NdMn6Ge6 [P6/mmm] | DFT (r2SCAN) (remark: 4f moments left out) | normalized volume derivative of the magnetic moment, (V/M)(dM/dV): 1.22
9R-BaMnO₃ [#166] | r2SCAN+U | mean atomic volume: 13.0 Å³ per atom; vs lab value: volume 12.93 Å³/atom (diffraction)
Y₂CuGe₄ [#38] | DFT (r2SCAN) | R(450 nm): 52 % | R(550 nm): 56 % | R(633 nm): 57 % | R(650 nm): 57 %
Zn₂GeS₄ [#121] | DFT (r2SCAN) (remark: signs depend on the cell's orientation) | piezoelectric charge constant (d14): 2.0 pC/N | piezoelectric charge constant (d36): 5.5 pC/N
CeAl₂ [#227] | revTPSS | mean atomic volume: 20.5 Å³ per atom; vs lab value: volume 21.74 Å³/atom (diffraction)
RbK₂AlP₂ [#72] | r2SCAN+rVV10 | electric field gradient (EFG) V_zz at phosphorus nuclei: -3.52 ×10²¹ V/m² | P-site field-gradient asymmetry parameter: 0.19
ordered SnZnTe₀.₇₅Se₁.₂₅ [#35] | rev-vdW-DF2 (remark: doubtful: the k-mesh, or the interpolation on it, may be too coarse) | optical reflectivity at a wavelength of 589 nm: 50.02 % | refractive index at a wavelength of 589 nm: 3.232 | extinction coefficient at 589 nm: 2.821
BaPd₃In₂ [#191] | DFT (r2SCAN) | unscreened free-electron (Drude) plasma energy: 4.60 eV | lowest of the three principal unscreened plasma energies: 2.50 eV | lowest bulk plasmon energy: 9.97 eV | −Re(ε)/Im(ε) at a wavelength of 633 nm: 0.61 | opaque-surface solar absorptance α_sol: 40 %
In4B2As3Sb3 [P3m1], on the lattice of Ga4B2As3Sb3 | DFT (r2SCAN) | lowest Γ-point phonon frequency excluding acoustic modes (imaginary reported as negative): -27.80 cm-1
Y₂SeS₂ [#71] | r2SCAN+rVV10 | 1D u_rms(Y) at 298 K: 0.088 Å | 1D u_rms(Se) at 298 K: 0.131 Å | 1D u_rms(S) at 298 K: 0.092 Å
ordered Zr₀.₅Ti₀.₅Ge [#10] | PET-OMat-S (machine-learned potential) (remark: without LO-TO splitting) | highest phonon wavenumber at q = 0 (without LO–TO splitting): 276 cm-1
Bi₂O₂Se(112) on TlInSe₂(110) | r2SCAN+rVV10 | ideal work of separation: 0.479 J/m^2 | shortest nearest-neighbor distance across the interface: 2.90 Å | interface dipole potential: -0.233 eV
Sr₂HfSe₄ [#55] | r2SCAN+rVV10 | E_form: -1.99 eV per atom
Mg₃CoPd₂In₃ [#189] | DFT (r2SCAN) | electric field gradient (EFG) V_zz at indium nuclei: -9.35 ×10²¹ V/m² | In-site field-gradient asymmetry parameter: 0.29 | unsigned quadrupole coupling constant (QCC) of In: 175 MHz | position of the highest-frequency peak in the indium NQR spectrum: 28.9 MHz
Ga3AsTe2Se [Cm] | r2SCAN+rVV10 | m_h* along b: 0.22 m0 | valence-band hole effective mass at an angle of 21° to the reciprocal axis c*: 0.82 m0 | hole effective mass at 5° from [101̄]: 7.6 m0
Sn₃Pt₂S₈Se₂ [#156] | rVV10 | VRH shear modulus G: 23.50 GPa | Hill-averaged Young's modulus: 59.50 GPa | elastic constant C11: 135.9 GPa | elastic constant C12: 40.57 GPa | elastic constant C13: 22.81 GPa | elastic constant C33: 33.03 GPa
NaCeOsH₆ [#216] | DFT (r2SCAN) | position of the highest-frequency peak in the hydrogen NQR spectrum: 0.057 MHz
V₄FeIr₅ [#123] | TPSS | mean density of states in a window of roughly ±0.2 eV centred on E_F: 1.139 states/eV per atom | degree of spin polarisation around E_F: 1.84 % | max. atomic spin moment m_s: 2.636 μ_B
Nowotny–Juza LiZnP | HSEsol | optical permittivity ε_opt: 8.43 | minimum optical phonon frequency at q = 0: 243 cm-1 | ω_max(Γ) with LO–TO splitting: 432 cm-1
La₃NiGeS₇ [#1] | DFT (r2SCAN) | average electron effective mass: 15.00 m0
Cu3VO3Te [R3m] | hybrid DFT (HSE06) | E_form: -0.98 eV per atom
Sr₂MgRuO₆ [#148] | DFT (r2SCAN) | average Bader charge of Sr: 1.64 e | average Bader charge of Mg: 1.76 e | average Bader charge of Ru: 2.26 e | average Bader charge of O: -1.22 e
Cu2ZnSiS4 [Pmn21], I substituting for S (site 1 of 3), 6.25% I | hybrid DFT (HSE06) | theoretical largest energy gap near the Fermi level: 1.348 eV | theoretical highest occupied to lowest unoccupied eigenvalue gap: 0.824 eV | total spin moment m_s of the cell: 1 μ_B | max. atomic spin moment m_s: 0.258 μ_B; vs lab value: undoped Cu2ZnSiS4 (wurtz-stannite, Pmn21): band gap 2.99 eV (indirect, E perpendicular to c, extrapolated to 0 K)
AuBi [P63/mmc] | r2SCAN+rVV10 | shear modulus μ: 18.4 GPa | Young modulus: 51.7 GPa | Poisson coefficient: 0.41 | ρ_calc: 13.4 g/cm³ | B: 90.7 GPa | universal anisotropy index A^U: 2.0